Within PBEsol, Lu4Sb3Se (Pmm2) is found to have a calculated E_g of 0.00 eV. S2Sb2Se (R-3m) (under 1.5 GPa pressure) was studied in HSE06+D3(BJ), where its calculated E_g equals 0.53 eV. When S2Sb2Se (alloy, Pnma) is measured, the band gap is 1.42 eV (film, optical transmission). Within HSE06, AlCuP2Rb2 (Ibam) is found to have a calculated E_g of 1.60 eV. Si11Sn (Pmm2) (fixed GeSi11 cell) was studied in LDA, where its calculated E_g equals 0.00 eV. Fr3H7Mg2 (I4/mmm) was studied in HSE06, where its calculated E_g equals 3.62 eV. Within HSEsol, As4Au4Bi3Pd4SbSr4 (I4mm) is found to have a calculated E_g of 0.00 eV. FeNa2O8RaV2 (C2/m) was studied in HSE06, where its calculated E_g equals 2.20 eV. ordered AgSe0.5S1.5 (Cc) was studied in HSE06, where its calculated E_g equals 2.28 eV. AlF6NaSr (Pna21) was studied in HSE06, where its calculated E_g equals 9.56 eV. Within vdW-DF3-opt2, MoRe8 (I4/mmm) is found to have a calculated E_g of 0.00 eV. the BaIO6Rh(11-20) surface (P312) (film thickness 7.9 Å) was studied in PBEsol, where its calculated E_g equals 0.59 eV. NiCo3O8 (R-3m) was studied in HSE06, where its calculated E_g equals 2.16 eV.